compound & space group & case & functional & computed bandgap [eV] & experiment \\
\hline
Hf3CN2 & Fmmm & - & WC & 0.00 & - \\
Ca3 N1 Sb1 & Pm-3m & - & DFT-HSE06 & 1.12 & - \\
Ca1 Cu1 In2 & Cmcm & - & r2SCAN+rVV10 & 0.00 & - \\
cubic K$_{3}$Bi & - & at p = 1.5 GPa & HSE06@PBE & 1.08 & - \\
Cu2 Mg2 P4 Sr3 & P-3m1 & - & DD-r2SCANH with spin-orbit coupling & 1.06 & - \\
Cr2 Ga1 O8 Rb1 & C2/m & - & DFT-HSE06 & 3.76 & - \\
C2 Ge1 Si1 & R3m & +1% (0001) biaxial strain & PBE0@PBE & 1.78 & - \\
Bi1 Cl1 Te1 & P6$_{3}$mc & - & DD-RSH-CAM with spin-orbit coupling & 1.02 & band gap = 0.7 eV (polar hexagonal layered, optical spectroscopy) \\
Al6 Ti1 W1 & P4/mmm & - & DFT-PBEsol & 0.00 & - \\
Hf1 O7 Sr3 V1 & I4mm & - & DFT-PBE & 0.00 & - \\
Li1 P1 Sr1 & P-6m2 & - & r2SCANh & 1.62 & - \\
I4 Tl2 Zn1 & P2$_{1}$ & - & DFT-HSE06 & 3.55 & - \\
Li1 P1 Se2 & Cc & - & DFT-HSE06 & 1.63 & - \\
Ga1 In1 N2 & P3m1 & - & PBE0 & 2.11 & In0.5Ga0.5N (alloy, wurtzite, P63mc): band gap = 1.75 eV (film, 295 K, optical absorption) \\
WSeTe & - & sheet, two layers, parallel, Se over Te & rev-vdW-DF2 & 0.84 & - \\
I2 Se3 Sn4 & P-3m1 & - & r2SCAN+rVV10 & 0.22 & - \\
K2Pt & I4/mcm & - & DFT-HSE06 & 0.00 & - \\
CdMgBr2I2 & Pmm2 & - & HSE06@PBE & 3.18 & - \\
rock-salt CaS & - & at p = 3 GPa & DFT-HSE06 & 3.42 & CaS (Fm-3m) at ambient pressure: band gap = 4.41 eV \\
Lu2 O7 Se2 & P4$_{2}$/ncm & - & DFT-HSE06 & 4.62 & - \\
Be1 Pd1 S2 & P4$_{2}$/mmc & - & DFT-r2SCAN & 0.58 & - \\
Ce1 N2 Ru1 & P4/mmm & - & DFT-r2SCAN & 0.00 & - \\
Cu1 K1 S1 & Pnma & - & DFT-r2SCAN & 1.94 & - \\
Au1 Y1 & Pm-3m & constrained to the MgY lattice & DFT-PBEsol & 0.00 & - \\